Calculated properties

1. TmAgS2 [I41md]: r²SCAN electron mass (in the ab plane) 0.34 m_e, electron mass (along c) 0.23 m_e
2. triclinic barium titanium oxide BaTi₈O₁₆ [P1̄]: r2SCAN+U (remark: without LO-TO splitting) highest zone-center phonon 775 cm⁻¹
3. beta-TeO₂ [Pbca]: DD-r2SCANH calculated band gap 4.1 eV; vs observed: optical gap 3.7 eV (optical absorption)
4. orthorhombic barium nickel fluoride BaNiF₄ [Cmc2₁], neutral Ni-site vacancy, Ni-rich regime: r2SCAN+U change of net moment 0.0 μB
5. tetragonal magnesium cadmium oxide Mg₆CdO₇ [I4/mmm], at the lattice parameters of Mg₆ZnO₇: LDA calculated band gap 1.7 eV
6. orthorhombic Y₂Si(PO₄)₂(P₂O₇) [P2₁2₁2]: r²SCAN (remark: signs depend on the cell's orientation) ions' part of the Pockels coefficient (r41) -0.48 pm/V, ions' part of the Pockels coefficient (r52) -0.16 pm/V, ions' part of the Pockels coefficient (r63) 0.00 pm/V
7. orthorhombic Sr₃AsN [Pnma]: r2SCAN+rVV10 rms displacement along one axis at 298 K (Sr) 0.112 Å, rms displacement along one axis at 298 K (As) 0.116 Å, rms displacement along one axis at 298 K (N) 0.092 Å
8. monoclinic CaZn₂PCl₃ [Pm]: GGA-PBEsol static dielectric constant 10
9. Cr5Ga [Cmmm]: r²SCAN energy above hull 5 meV/atom, cohesive energy 3.43 eV/atom, density 6.92 g/cm³
10. orthorhombic LiZn(CO₃)(OH) [Pmn2₁]: r²SCAN electron Frohlich coupling 2.93, electron polaron binding 167 meV, electron polaron mass 1.0 m_e, mean longitudinal polar phonon 55 meV
11. rhombohedral sodium strontium cesium chloride NaSr₂CsCl₆ [R3]: TPSS (remark: doubtful: it includes the strain energy of another functional's geometry) formation energy -2.3 eV per atom
12. wurtz-stannite AgCd₂GaS₄ (100)/trigonal BiPO₄ (101̄0) interface: r2SCAN+rVV10 shortest distance across 1.90 Å
13. trigonal intermetallic CaAu₂Zn₂In [P3̄m1]: r²SCAN field gradient Vzz (Ca) -0.31 ×10²¹ V/m², field gradient's asymmetry (Ca) 0.00, quadrupole coupling size (Ca) 0.305 MHz, highest NQR line (Ca) 0.065 MHz, field gradient Vzz (Zn) 7.44 ×10²¹ V/m², field gradient's asymmetry (Zn) 0.00
14. orthorhombic LaSiBi [Cmcm]: r2SCAN+rVV10 calculated band gap 0.0 eV
15. chalcopyrite CuAlSe₂ [I4̄2d]: r²SCAN rms displacement along one axis at 0 K (Cu) 0.054 Å, rms displacement along one axis at 0 K (Al) 0.052 Å, rms displacement along one axis at 0 K (Se) 0.042 Å
16. hexagonal NaAlPH [P6₃mc], pressure: 2.5 GPa: HSE calculated smallest direct gap 3.864 eV